Computed values

Within LDA, M'-type yttrium orthotantalate is found to have a volume of 11.8 Å³/atom. In the lab, it shows a volume of 12.25 Å³/atom (diffraction).
CaCdO2 [I4_1/amd, #141] was studied in an independent-particle absorption spectrum (r²SCAN, shifted to HSE06's gap), where its electronic permittivity by independent particles equals 4.10, its long-wave birefringence by independent particles equals 0.011, its long-wave refractive index by independent particles equals 2.03, its spread of the onset of absorption between polarisations equals 0.09 eV and its calculated height of the onset of absorption above the band gap equals 1.01 eV.
Within GLLB-SC, α-quartz silicon(IV) oxide (uniaxially strained by -1% along [0001]) is found to have a calculated smallest direct gap of 10.04 eV. Experiment gives unstrained SiO2 (P42/mnm) an optical gap of 8.75 eV (single crystal, 290 K, optical absorption threshold).
Within r²SCAN, Sr2CuPdO4 [P2_1/m, #11] is found to have a density of 5.77 g/cm³, an energy above competing phases of 53 meV/atom and a cohesive energy of 4.73 eV/atom.
Within PBE, Cd2ZnSTe2 [Cm] is found to have a formation energy of -0.51 eV/atom.
Pt5Sn2Bi4 [R-3m, #166] was studied in LDA, where its volume equals 22.6 Å³/atom.
Within r²SCAN0, Rb2NaTlF6 [Fm-3m, #225] is found to have a volume of 16.7 Å³/atom.
Ru2Ge3 [I4/mmm, #139] was studied in PBEsol (remark: without LO-TO splitting), where its highest zone-center phonon frequency equals 238 cm-1.